HfTiInC (P-6m2); r2SCAN meta-GGA; quadrupole coupling size (Ti): 12.6 MHz; highest NQR line (Ti): 2.71 MHz; field gradient Vzz (C): 0.27 ×10²¹ V/m²; field gradient's asymmetry (C): 0.00
Bi3ScO7 (C2221); r2SCAN meta-GGA; formation energy: -1.7 eV per atom
rubidium silver copper fluoride (RbAgCuF6) (C2, monoclinic); r²SCAN shifted to the HSE06 gap; computed onset above band gap: 0.10 eV; onset of direct absorption at 10 per μm: 2.65 eV; direct absorption at 589 nm: 0.00 per μm; efficiency of an ideal solar cell 0.5 μm thick by direct absorption: 6.9 %
Ce2NI3 (C2/m, monoclinic); r²SCAN+rVV10; electron effective mass: 3.00 electron masses
Cs3Cu3Mg2ZnTe6 (Imm2, orthorhombic), tellurium-site vacancy (VTe); the study of a defect in HSE06 (with r²SCAN's lattice and size correction); defect's donor level by HSE06, below the conduction-band bottom: 1.47 eV; distance of the anion vacancy's deepest level from a band edge, by HSE06: 0.71 eV
Y5Te5Se2 (C2/m, monoclinic); r²SCAN+rVV10; mean Bader basin volume (Y): 16.4 Å³; mean Bader basin volume (Te): 41.1 Å³; mean Bader basin volume (Se): 35.6 Å³
yttrium indium aluminum nitride (YInAl6N8) (Pm, monoclinic); HSE06 hybrid DFT; computed widest gap near the Fermi level: 3.237 eV; computed gap between filled and empty levels: 3.237 eV
LaPt6B2 (P6/mmm); Eliashberg theory (on r²SCAN's linear response, with PBEsol's spin-orbit correction); Sommerfeld coefficient γ in r2SCAN, with any correction for spin-orbit coupling: 8.18 mJ/(mol K²); superconducting temperature by anisotropic Eliashberg theory in r2SCAN, with any correction for spin-orbit coupling: 0.0 K; electron-phonon coupling λ in r2SCAN, with any correction for spin-orbit coupling: 0.23; superconducting temperature by isotropic Eliashberg theory in r2SCAN, with any correction for spin-orbit coupling: 0.0 K; product of λ and the phonons' mean square energy: 170.4 meV²; logarithmic mean energy of the phonons that couple in r2SCAN, with any correction for spin-orbit coupling: 13.0 meV
HfMo2 on c-BN(001); r2SCAN meta-GGA; interface energy: 3.19 J/m²
Y4Bi2TeSe (P2/m, monoclinic); r²SCAN+rVV10; states at the Fermi level: 0.40 per eV per atom
silver cadmium aluminum sulfide (AgCd2AlS4) (I-42m, tetragonal), substitutional silicon on the aluminum site (SiAl); HSE06 hybrid DFT; transition level above valence band (+1/0): 2.43 eV; transition level below conduction band (+1/0): 0.04 eV
Rb2CuVTe4 (Fddd); DD-r²SCANH with spin-orbit coupling; computed band gap: 1.5 eV
Ba4BiAsO8 (Cmmm, orthorhombic); r2SCAN meta-GGA; lowest optical phonon at the zone centre (negative if imaginary): 15.21 cm⁻¹
cerium palladium antimonide (CePdSb) (P6_3/mmc, hexagonal); r2SCAN meta-GGA; field gradient Vzz (Pd): 12.6 ×10²¹ V/m²; field gradient's asymmetry (Pd): 0.00; quadrupole coupling size (Pd): 201 MHz; highest NQR line (Pd): 60.2 MHz; field gradient Vzz (Sb): -9.75 ×10²¹ V/m²; field gradient's asymmetry (Sb): 0.00
brannerite-type CuV2O6 (C2/m); r2SCAN meta-GGA; magnetic moment: 0.0 μB per atom
monoclinic gallium sesquioxide, complex formed by substitutional tin on the gallium site and substitutional zirconium on the gallium site (SnGa–ZrGa); r2SCAN meta-GGA; binding energy (positive if they attract) (Sn_Ga(+1) + Zr_Ga(+1) → Sn_Ga–Zr_Ga(+2)): -0.40 eV
barium scandium oxide (Ba2ScO4) (I4/mmm, tetragonal), (103) slab, top layer half a layer of ScO, then Ba; r2SCAN meta-GGA; outer atoms move out from slab middle (Sc): -0.31 Å; outer atoms move out from slab middle (O): 0.17 Å
AuIn3Sb2Te2 (P-4m2, tetragonal); DFT (PBEsol); lowest optical phonon at the zone centre (negative if imaginary): 20.77 cm⁻¹
CaNiIrSi2 (I-4m2); r2SCAN meta-GGA; magnetic moment: 0.0 μB per atom
cadmium mercury telluride (CdHgTe2) (Pnma, orthorhombic), (001) slab, 6.0 Å slab; HSE12s; surface electron affinity: 3.8 eV
Ba4GeSI2 (P2/m, monoclinic); r²SCAN+rVV10; formation energy: -1.7 eV per atom
rock-salt indium monoantimonide, spin polarization neglected; r²SCAN+rVV10; volume: 28 Å³ per atom; vs observed: InSb (F-43m): volume = 34.12 Å³/atom (diffraction)
potassium lead uranium chloride (K2PbUCl8) (P2/m, monoclinic); HSE06 hybrid DFT; sizes of the largest moments within atomic spheres (U): 1.86 μB
InGaZnO4 (P2/m), Li on Zn's site next to interstitial H, an ordered alloy; HSE06 hybrid DFT; binding energy (positive if they attract) (Fermi level at the valence band's top): 0.27 eV; binding energy (positive if they attract) (Fermi level at mid-gap): 0.91 eV; binding energy (positive if they attract) (Fermi level at the conduction band's bottom): 0.91 eV; binding energy (positive if they attract) (between neutral defects): 3.30 eV
intermetallic NbW2Fe9 (R-3m, rhombohedral); r2SCAN meta-GGA; formation energy: 0.2 eV per atom
francium thulium silver chloride (Fr2TmAgCl6) (Fm-3m, cubic); r²SCAN+rVV10; volume: 30 Å³ per atom
CsNaLiLaI6 (R3); DFT (PBEsol); bulk modulus: 12 GPa
Pd (111) deposited on LiGaO2 (010) (β-NaFeO2 structure); r²SCAN+rVV10 (remark: this method failed a lab check: a work of adhesion's change between two substrates); work of separation: 1.35 J/m²; work of adhesion (at most twice the metal's surface energy): 1.35 J/m²; contact angle: 107 degrees
yttrium rhodium phosphide (Y2Rh5P2) (P4/mmm, tetragonal), substitutional selenium on the phosphorus site (SeP), 1/8 substitution; mBEEF; density of states within about 0.4 eV of the Fermi level: 0.422 states/eV per atom
In3AsSe3 (Cm, monoclinic); r²SCAN+rVV10; elastic constant (C44): 21.6 GPa; elastic constant (C55): 14.1 GPa; elastic constant (C66): 10.9 GPa; elastic constant (C15): 0.3 GPa; elastic constant (C25): 3.1 GPa; elastic constant (C35): -9.4 GPa
intermetallic La4ScAg5 (P4/mmm, tetragonal); r2SCAN meta-GGA; absorption of a small sphere in water (400 to 700 nm): 26 μm²/μm³; absorption of a small sphere in water (700 to 1350 nm): 7.2 μm²/μm³
Sr2SnS4 (Ama2), N on S's site, site 4b at 0.25 0.07 0.81; r²SCAN+rVV10 with HSE06 band edges; unpaired electrons (charge +2): 1; unpaired electrons (charge +1): 0.00; unpaired electrons (charge 0): 1; unpaired electrons (charge -1): 0.00